Simulation summary

Crystal & Space group & Case & expt. & Functional & V/N [Å^3/atom] \\
\hline
monoclinic C5H11NO5 & Cc & - & volume 8.36 Å³/atom (122 K, diffraction) & r2SCAN+D3(BJ)-ATM & 8 \\
monoclinic AgAuAl2 & Pm & superlattice with 3/3 periodicity & - & MACE-MPA-0 (machine-learned potential) & 17 \\
triclinic C5H4N2O3Te2 & P-1 & - & - & rVV10 & 13 \\
monoclinic Ag3Au2In2 & C2/m & - & - & DFT-r2SCAN & 19 \\
orthorhombic HoPtAl & Pnma & - & - & DFT-r2SCAN & 19 \\
tetragonal LiTiVO4 & P4_322 & - & - & r2SCAN+U & 10 \\
orthorhombic YAuF6 & Pna2_1 & - & - & DFT-r2SCAN & 15 \\
Ag3Ni4Si & P4/mmm & at 9 GPa & - & DFT-PBEsol & 12 \\
zincblende zinc telluride & - & biaxially strained by +2.25% in the (111) plane & unstrained ZnTe (F-43m): volume 28.22 Å³/atom (diffraction) & Stillinger-Weber (force field) & 29 \\
Ba3Lu2O5F2 & I4/mmm & - & - & DFT-r2SCAN & 17 \\
triclinic C10H5BrF6O3S & P-1 & - & - & r2SCAN+rVV10 & 12 \\
monoclinic ScCuSe2 & C2/m & - & - & DFT-PBEsol & 20 \\
rhombohedral TiGaN2 & R3m & - & - & DFT-PBEsol & 12 \\
KClO3 & P-43m & - & KClO3 (P21/m): volume 17.05 Å³/atom (diffraction) & DFT-r2SCAN & 22 \\
hexagonal Ti2SnN & P6_3/mmc & - & - & SCAN & 14 \\
Na3MnCr3O8 & R-3m & - & - & r2SCAN+U & 11 \\